First-principles data

Task: estimate the r2SCAN, quasi-harmonic to first order, at constant pressure, with the electrons' part, if any result for orthorhombic BiKSr (No. 62).
Answer: constant-pressure heat capacity Cp at 300 K computed with the r2SCAN functional 75.3 J/(mol K)

Q: What does r2SCAN, quasi-harmonic to first order, at constant pressure, with the electrons' part, if any give for O2Ti-II (No. 60)?
A: The constant-pressure heat capacity Cp at 300 K computed with the r2SCAN functional is 56.1 J/(mol K).
Measurements on O2Ti (rutile, P42/mnm) find a heat capacity of 13.16 cal/(mol K) (298 K).

Task: estimate the r2SCAN, quasi-harmonic to first order, at constant pressure, with the electrons' part, if any result for CsCl-type RuTi.
Answer: constant-pressure heat capacity Cp at 300 K computed with the r2SCAN functional 46.2 J/(mol K)

Q: What does r2SCAN, quasi-harmonic to first order, at constant pressure, with the electrons' part, if any give for MnPd4 (Cmmm)?
A: The constant-pressure heat capacity Cp at 300 K computed with the r2SCAN functional is 125.5 J/(mol K).

Q: What does r2SCAN, quasi-harmonic to first order, at constant pressure, with the electrons' part, if any give for monticellite (CaMgO4Si)?
A: The constant-pressure heat capacity Cp at 300 K computed with the r2SCAN functional is 123.2 J/(mol K).
As measured, CaMgO4Si (Pnma) has a heat capacity of 29.45 cal/(mol K) (monticellite, 298 K).

Q: What does r2SCAN, quasi-harmonic to first order, at constant pressure, with the electrons' part, if any give for hexagonal Ge2Ta (No. 180)?
A: The constant-pressure heat capacity Cp at 300 K computed with the r2SCAN functional is 72.6 J/(mol K).

Task: estimate the r2SCAN, quasi-harmonic to first order, at constant pressure, with the electrons' part, if any result for trigonal Bi2O6Sr (No. 162).
Answer: constant-pressure heat capacity Cp at 300 K computed with the r2SCAN functional 180.9 J/(mol K)

Task: estimate the r2SCAN, quasi-harmonic to first order, at constant pressure, with the electrons' part, if any result for Suzuki-type Li6MgBr8 (Fm-3m).
Answer: constant-pressure heat capacity Cp at 300 K computed with the r2SCAN functional 387 J/(mol K)

Q: What does r2SCAN, quasi-harmonic to first order, at constant pressure, with the electrons' part, if any give for C2InTi3 MAX phase?
A: The constant-pressure heat capacity Cp at 300 K computed with the r2SCAN functional is 117.0 J/(mol K).

Task: estimate the r2SCAN, quasi-harmonic to first order, at constant pressure, with the electrons' part, if any result for thortveitite (O7Sc2Si2) (No. 12).
Answer: constant-pressure heat capacity Cp at 300 K computed with the r2SCAN functional 183 J/(mol K)

Q: What does r2SCAN, quasi-harmonic to first order, at constant pressure, with the electrons' part, if any give for cubic Mg2O4Si (No. 227)?
A: The constant-pressure heat capacity Cp at 300 K computed with the r2SCAN functional is 116.2 J/(mol K).
When Mg2O4Si (Fd-3m) is measured, the heat capacity is 117.2 J/(mol K) (powder, 306 K, differential scanning calorimetry).

Task: estimate the r2SCAN+rVV10, quasi-harmonic to first order, at constant pressure, with the electrons' part, if any result for orthorhombic CsCuTe4 (No. 19).
Answer: constant-pressure heat capacity Cp at 300 K computed with the r2SCAN functional 150.0 J/(mol K)